Simulation summary

TaLiO2 (space group No. 194), missing Ta atom / r2SCAN with HSE06 band edges / ZPL position for electron capture by a center of charge -1 1.58 eV / lattice reorganization energy λ (e⁻ capture, initial q = -1) 0.39 eV / mean phonon energy ħω for electron capture at q = -1 69 meV / lower bound on the HR factor for electron capture at charge -1 5.7 / classical barrier for electron capture by multiphonon emission at a center of charge -1 0.89 eV / luminescence peak if a centre of charge -1 captures an electron radiatively 1.18 eV
Ga2Ag2Ca3 (space group No. 57) / DFT-r2SCAN / resistivity × MFP, worst axis 47.3 ×10⁻¹⁶ Ω m²
CuGaSe2(103) (I-42d)/AgAlS2(103) (I-42d) / r2SCAN+rVV10 with dielectric-dependent hybrid r2SCAN band edges (remark: not checked against measurements) / VBO (film relative to the substrate) 1.57 eV / CBO (film relative to the substrate) -0.92 eV
RbFeMo2O8 (rubidium iron molybdate) (space group No. 164) / B3LYP / Fe spin moment 4.04 μB; vs expt.: RbFeMo2O8 (P-3): ordered moment = 3.9 μB (for Fe)